First-principles data

DFT-r2SCAN gives VRh6Zn5 (Cmmm) a compression modulus of 206 GPa. HSE12 predicts that Zr2Fe2Al (Immm) has a compression modulus of 160 GPa. DFT-PBEsol gives KYTe₄ (No. 125) a compression modulus of 29 GPa. r2SCAN+rVV10 gives TiGeO4 (Cmmm) a compression modulus of 247 GPa. DFT-r2SCAN gives AgHg2BS4 (Pmn21) a compression modulus of 67 GPa. DFT-r2SCAN predicts that Li3AlH6 (R-3) has a compression modulus of 37 GPa. Experiment gives it a bulk modulus of 32 GPa (powder, synchrotron X-ray diffraction in a diamond anvil cell). r2SCAN+rVV10 gives chromic anhydride (No. 15) a compression modulus of 20 GPa. DFT-r2SCAN gives MgCrAs (No. 129) a compression modulus of 74 GPa. r2SCAN+U gives CoFe₇Si₄O₁₆ (No. 7) a compression modulus of 140 GPa. DFT-r2SCAN predicts that Lu₅Si₃ (No. 193) has a compression modulus of 85 GPa. r2SCAN+rVV10 predicts that Y₂GeSb (No. 63) has a compression modulus of 71 GPa. DFT-r2SCAN predicts that Ba₃BiO₆ (No. 14) has a compression modulus of 82 GPa. DFT-r2SCAN gives LaIr₂Ga₂ (No. 139) a compression modulus of 128 GPa. DFT-r2SCAN gives BaPdZn₂ (No. 63) a compression modulus of 48 GPa. r2SCAN+rVV10 gives AgZn₂AlS₄ (No. 121) a compression modulus of 78 GPa. Stillinger-Weber (force field) gives CdZn₂S₂Te (No. 156) a compression modulus of 83 GPa.